formula, space group, case, theory, result, expt.
ScTaP₂O₁₂S, Cc, -, r²SCAN, mh* (∥ c) 2.1 m₀; hole effective mass along [010] 10 m₀; hole effective mass perpendicular to the bc plane 28 m₀, -
Ba3Pt4Sn4, I-43m, -, r²SCAN, D(EF) with spin-orbit interaction 0.67 per eV per atom, -
Gd₃B₂O₆F₃, C2/c, -, r²SCAN, elastic constant C46 1.2 GPa, -
In₂SrN₂, P6₃/mmc, at 600 K, r²SCAN, 50% thermal conductivity accumulation frequency 75 1/cm; 90% thermal conductivity accumulation frequency 158 1/cm, -
AlPr₂Te, Cmcm, -, r²SCAN, E_form -1.08 eV per atom, -
RhV, P2/m, -, r²SCAN, mean atomic volume 13.4 Å^3/atom, RhV (P4/mmm): volume 13.58 Å³/atom (diffraction)
Nb2Co3Ni3, Pmmm, -, r²SCAN, electric field gradient (EFG) Vzz at niobium nuclei 0.34 ×10²¹ V/m²; electric field gradient asymmetry η at the niobium nucleus 0.89; magnitude of CQ(Nb) 2.67 MHz; Nb NQR frequency ν_NQR (highest line) 0.414 MHz, -
MnTiO₄, P2₁/c, +1% biaxial strain in the (001) plane, r²SCAN, average electron effective mass 0.62 m₀, -
Bi₃LaO₄Cl₄, Amm2, -, r2SCAN shifted to the HSE06 gap, static refractive index n(0) 2.23; high-frequency dielectric constant ε∞ 4.98; n(589 nm) 2.30; birefringence Δn at long wavelengths 0.130; birefringence at 589 nm 0.143; Abbe number 23, -
Sr₃Li₄Ge₂N₆, C2/m, at 600 K, r²SCAN, κ_lat 1.5 W/m·K; kL (no isotope scattering) 1.5 W/m·K; κ_lat (grain size 100 nm) 1.4 W/m·K; lattice thermal diffusivity 0.50 mm²/s; constant-volume heat capacity 2.98 MJ/(m³ K); heat-capacity-weighted mean anharmonic linewidth relative to frequency (%) 6.8, -
ScRbGeS₃, P2₁/m, -, r2SCAN+rVV10, hole effective mass along [010] 0.60 m₀; effective mass of holes in the [101] direction 1.2 m₀, -
GaZnPdNi, P4mm, -, r²SCAN, magnitude of CQ(Pd) 14.9 MHz; Pd NQR frequency ν_NQR (highest line) 4.47 MHz; electric field gradient (EFG) Vzz at zinc nuclei 0.11 ×10²¹ V/m²; electric field gradient asymmetry η at the zinc nucleus 0.00; magnitude of CQ(Zn) 0.322 MHz; Zn NQR frequency ν_NQR (highest line) 0.097 MHz, -
Cs₃HIF, P2₁/m, -, r2SCAN+rVV10, E_form -1.64 eV per atom, -
CeAsOSe₂, P2₁/m, -, HSE06, calculated E_gap 0.00 eV, -
Rh₂Mg₃Ca, P6/mmm, -, r²SCAN, interband ε2 at 3 eV 9.9; interband ε2 at 5 eV 2.9, -
Nb₂FeSr₃O₉, P1̄, -, HSE06, largest magnitude of the magnetisation integrated over one Fe-centred atomic sphere 3.43 μB, -